In the lab, MnO (Fm-3m) shows a volume of 10.97 Å³/atom (diffraction). Within r²SCAN+U, manganese oxide (MnO) in P-43m, no. 215 is found to have a volume of 16.7 Å³/atom.

Within r²SCAN+rVV10, for the best-conducting or the mean polarisation, BaBi7Te2 in R-3m is found to have an energy of the lowest plasmon for the best-conducting or the mean polarisation of 12.94 eV.

hafnium titanium carbide (HfTiC2) in P4/mmm, no. 123 was studied in PET-OMat-S (machine-learned potential), where its lowest optical phonon at the zone centre (negative if imaginary) equals 213.4 cm⁻¹.

Experiment gives unstrained O2Si (amorphous, fused quartz) a bulk modulus of 36.4 GPa (ultrasonic). beta-cristobalite O2Si in I-42d, no. 122 ((110) plane strained biaxially by -4.5%) was studied in PBEsol, where its bulk modulus equals 29 GPa.

In the lab, unstrained SeZn (F-43m) shows a volume of 22.76 Å³/atom (diffraction). zinc blende SeZn in F-43m, no. 216 ((001) plane strained biaxially by +0.8%) was studied in PET-MAD-S 1.6 (machine-learned potential), where its volume equals 22.9 Å³/atom.

barium magnesium bismuth arsenide (Ba2Mg4BiAs3) in Cm, no. 8 was studied in PET-OMAD-S (machine-learned potential), where its transverse speed of sound in a polycrystal equals 2.429 km/s and its elastic Debye temperature equals 263.0 K.

As measured, unstrained Ni3Sn2S2 (R-3m) has a resistivity of 40 μΩ cm (polycrystal, 98% dense, 300 K, Linseis LSR3-800). Ni3Sn2S2 in R-3m (on the lattice of Rh3Sn2S2) was studied in PBEsol, where its resistivity at 300 K equals 89.5 μΩ cm.

neodymium manganese nickel germanide (NdMnNiGe2) in P4/nmm, no. 129 was studied in r2SCAN (remark: 4f moments left out), where its magnetic moment equals 0.00 μB/atom.

When Ni2SnTi (Fm-3m) is measured, the volume is 14.11 Å³/atom (diffraction). full-Heusler Ni2SnTi was studied in LDA, where its volume equals 13.3 Å³/atom.

Within r2SCAN, Y2RuSi2 in C2/m is found to have a magnetic moment of 0.05 μB/atom.

Within PBEsol, the La-Mg-Pd compound LaMgPd in P-62m, no. 189 is found to have a magnetic moment of 0.00 μB/atom.

sodium vanadium selenide (Na3VSe4) in I-43m, no. 217 was studied in PBE, where its volume equals 25.3 Å³/atom.

NpOTe in P4/nmm, no. 129 was studied in r2SCAN, where its density equals 9.20 g/cm³, its energy above competing phases equals -14 meV/atom, its cohesive energy equals 5.64 eV/atom and its states at Fermi level equals 0.03 per eV per atom.

cobalt palladium nitride (Co7PdN2) in P4/mmm, no. 123 was studied in r2SCAN, where its volume equals 10.5 Å³/atom.

Within r2SCAN, Pd6Tl2B in P4/mmm is found to have a density of 12.36 g/cm³, an energy above competing phases of 54 meV/atom, a cohesive energy of 4.14 eV/atom and a states at Fermi level of 0.37 per eV per atom.

In experiments on F2Mg (P42/mnm), the volume is 10.87 Å³/atom (diffraction). rutile F2Mg in P4_2/mnm, no. 136 was studied in PBE, where its volume equals 11.4 Å³/atom.

Ba3Ni2O12P2 in P-3m1, no. 164 was studied in r²SCAN+U, where its volume equals 13.6 Å³/atom.

Within PBEsol, ruthenium tungsten oxide (RuWO5) in Amm2, no. 38 is found to have an elastic Debye temperature of 525.5 K.

Within r2SCAN, cobalt beryllium arsenide (CoBeAs) in Pnma, no. 62 is found to have a computed band gap of 0.00 eV.

Mo2S2SeTe in P3m1, no. 156 was studied in LDA, where its computed smallest direct gap equals 1.331 eV.

strontium lanthanum titanium oxide (SrLa4Ti4O15) in P-3c1, no. 165 was studied in PBEsol, where its volume equals 12.0 Å³/atom.

In experiments on CaCl2 (Pnnm), the volume is 28.09 Å³/atom (diffraction). Within LDA, calcium chloride (CaCl2) in Fm-3m, no. 225 is found to have a volume of 23.2 Å³/atom.

gallium aluminum fluoride (GaAlF4) in P2_1/m, no. 11 was studied in r²SCAN+D4, where its density equals 3.58 g/cm³ and its energy above competing phases equals 116 meV/atom.

In experiments on NNaO3 (R-3c), the highest zone-centre phonon is 1384 cm⁻¹ (powder, film, micro-Raman). nitratine (NNaO3) (5 GPa) was studied in PBEsol (remark: without LO-TO splitting), where its highest zone-center phonon equals 1449 cm-1.